r2SCAN with independent particles and G0W0's gap run on Sn27O52 (P2/m), gap: G0W0, wavelength: 589, thickness: 500 finished: polarization anisotropy of the absorption onset = 0.69 eV, optical absorption coefficient α at 589 nm = 0.00 per μm, maximum theoretical power conversion efficiency (PCE) of a solar absorber layer 500 nm thick = 0.5 %, IPA optical dielectric constant = 3.64
r2SCAN with independent particles and r2SCAN0's gap run on Sr(IO3)2·H2O (P2_1/c, no. 14), gap: own, wavelength: 589, thickness: 500 finished: polarization anisotropy of the absorption onset = 0.14 eV, optical absorption coefficient α at 589 nm = 0.00 per μm, maximum theoretical power conversion efficiency (PCE) of a solar absorber layer 500 nm thick = 0.0 %, IPA optical dielectric constant = 3.08, Abbe coefficient = 47.7
r2SCAN with independent particles and r2SCANh's gap run on Pb3SnTe4 (P4/mmm, no. 123), gap: own, wavelength: 589, thickness: 500 finished: polarization anisotropy of the absorption onset = 0.04 eV, optical absorption coefficient α at 589 nm = 68.25 per μm, maximum theoretical power conversion efficiency (PCE) of a solar absorber layer 500 nm thick = 24.1 %, IPA optical dielectric constant = 23.75; vs measured: Sn0.25Pb0.75Te (alloy, Fm-3m): electronic permittivity 38 (film, 300 K, infrared reflectivity)
r2SCAN+rVV10 with independent particles and HSE06's gap run on Ge5As4P25 (P-1, no. 2), gap: HSE06, wavelength: 589, thickness: 500 finished: polarization anisotropy of the absorption onset = 1.22 eV, optical absorption coefficient α at 589 nm = 8.62 per μm, maximum theoretical power conversion efficiency (PCE) of a solar absorber layer 500 nm thick = 24.6 %, IPA optical dielectric constant = 11.12
r2SCAN+D4 with independent particles and HSE06's gap run on Ga4Ge3SiSe4 (R-3m, no. 166) finished: polarization anisotropy of the absorption onset = 1.03 eV, maximum theoretical power conversion efficiency (PCE) of a solar absorber layer 500 nm thick = 26.5 %, IPA optical dielectric constant = 8.76, optical absorption coefficient α at 589 nm = 2.34 per μm